DFT results

SnCaTe$_{2}$ (R$\bar{3}$m) by r2SCAN → atomic volume 32.9 Å³ per atom
ZnCo$_{3}$Mn (Cmcm) by r2SCAN → ⟨V$_{Bader}$⟩(Mn) 11.0 Å^3, ⟨V$_{Bader}$⟩(Co) 11.9 Å^3, ⟨V$_{Bader}$⟩(Zn) 11.5 Å^3
PtRhNiHf (Pmmm) by r2SCAN → density of states at the Fermi level with spin-orbit coupling 0.42 per eV per atom, cohesive energy per atom with spin-orbit coupling (SOC) 6.12 eV atom⁻¹
Pt$_{3}$HfSc$_{2}$Ge$_{3}$ (Amm2) by r2SCAN → CIE 1976 lightness 73, CIELAB red-green coordinate a* 2, CIELAB b* 3, chroma C* 3
Sm$_{2}$BaO$_{4}$ (Pnma) by r2SCAN → heat of formation -3.48 eV atom⁻¹
Hf$_{2}$ScAs$_{3}$ (C2/m) by r2SCAN → scandium 3d density of states at the Fermi energy per eV per scandium atom 0.45, hafnium 5d density of states at the Fermi energy per eV per hafnium atom 0.59, arsenic 4s density of states at the Fermi energy per eV per arsenic atom 0.003, arsenic 4p density of states at the Fermi energy per eV per arsenic atom 0.072
MoWSeS$_{3}$ (P$\bar{6}$m2) by r2SCAN+rVV10 and r2SCAN → wavenumber of the most intense Raman band 248 cm-1, percent area of the most intense Raman band 29, scattering efficiency of the most intense Raman band 1400 ×10⁻⁹ per cm per sr, sum of the scattering efficiencies of all Raman lines 4900 ×10⁻⁹ per cm per sr, isotropic average of the electronic dielectric tensor 11.53
CaCu2Si (P63/mmc), (10-10) surface, 7.0 Å film by r2SCAN+rVV10 (remark: doubtful) → WF 3.37 eV
PbMn$_{4}$O$_{10}$Se (P1) by r2SCAN+U+rVV10 → atomic volume 13.0 Å³ per atom
ZnNi$_{2}$Ti (P4/mmm) by r2SCAN → 3d orbital population per Ti atom (occupied states) 3.0, occupied Ti 3d band center relative to the Fermi level -2.63 eV, 3d orbital population per Ni atom (occupied states) 8.9, occupied Ni 3d band center relative to the Fermi level -2.34 eV, 3d orbital population per Zn atom (occupied states) 10, occupied Zn 3d band center relative to the Fermi level -7.51 eV
Zn$_{3}$Mg$_{2}$Ca$_{4}$ (C2/m) by r2SCAN → d$_{NN}$(Mg–Zn) 2.75 angstrom, d$_{NN}$(Ca–Zn) 3.11 angstrom
Ti2AlC MAX phase (P63/mmc) by AM05 → longitudinal sound velocity 8.66 km/s, shear sound velocity 5.43 km/s, Debye temperature θ$_{D}$ 746 K [experimental value: longitudinal speed of sound = 8500 m/s, or 8.5 km/s (211 MAX phase), transverse speed of sound = 5.423 km/s (polycrystal, resonant ultrasound spectroscopy), Debye temperature = 732 K (211 MAX phase, from elastic constants)]
Ir$_{7}$ScCa$_{2}$P$_{3}$ (Cm) by r2SCAN → calcium 3d density of states at the Fermi energy per eV per calcium atom 0.24, scandium 3d density of states at the Fermi energy per eV per scandium atom 0.45, iridium 5d density of states at the Fermi energy per eV per iridium atom 0.52, phosphorus 3p density of states at the Fermi energy per eV per phosphorus atom 0.32
tolovkite (IrSbS) (P2$_{1}$3) by r2SCAN (remark: signs depend on the cell's orientation) → electronic part of the linear electro-optic coefficient r$_{41}$ 0.30 pm/V
Cu$_{4}$Nb$_{5}$Si$_{4}$ (I4/m) by r2SCAN → CIE 1976 lightness 76, CIELAB red-green coordinate a* 1, CIELAB b* 2, chroma C* 2
Al$_{2}$FeV$_{3}$C$_{2}$ (P3m1), (0001) biaxial strain, ε = -1% by PBEsol → atomic volume 11.3 Å³ per atom
Cd$_{2}$Sr$_{3}$Sb$_{2}$F$_{4}$ (I4/mmm) by r2SCAN+rVV10 → heat of formation -2.59 eV atom⁻¹
In$_{6}$PtGe$_{2}$O$_{9}$ (Fm$\bar{3}$m) by r2SCAN → d$_{NN}$(Ge–O) 1.76 angstrom, d$_{NN}$(In–O) 2.32 angstrom, d$_{NN}$(Pt–In) 2.64 angstrom
UBi$_{2}$Rb$_{2}$Se$_{6}$ (C2/m) by r2SCAN+rVV10 → magnitude of the Bi quadrupole coupling constant 65.5 MHz, highest nuclear quadrupole resonance frequency of bismuth 10.9 MHz
Cu$_{4}$MgLa (F$\bar{4}$3m) by r2SCAN (remark: metallic, and in good metals electrons carry most of the heat) → Pugh's ductility index (B/G) 2.57, longitudinal elastic wave velocity (v$_{l}$) 4.36 km/s, shear wave velocity 2.21 km/s, Debye-averaged speed of sound 2.47 km/s, Debye temperature θ$_{D}$ 289 K, minimum lattice thermal conductivity 0.75 W/mK
Zn$_{2}$Sr$_{3}$As$_{4}$ (C2/m) by r2SCAN+rVV10 → DOS(E$_{F}$) 0.10 per eV per atom
AlTi$_{3}$O (Cmcm) by r2SCAN (remark: metallic, and in good metals electrons carry most of the heat) → Pugh's ductility index (B/G) 1.76, longitudinal elastic wave velocity (v$_{l}$) 7.75 km/s, shear wave velocity 4.41 km/s, Debye-averaged speed of sound 4.90 km/s, Debye temperature θ$_{D}$ 609 K, minimum lattice thermal conductivity 1.6 W/mK
IrRuNi (Ama2) by r2SCAN → Im ε$_{inter}$ at ħω = 3 eV 26, Im ε$_{inter}$ at ħω = 5 eV 7.6
CuLuS$_{2}$(20$\bar{2}$1) slab (P3m1), S-terminated, with Cu beneath, from the bulk band edges by r2SCAN → surface EA 3.86 eV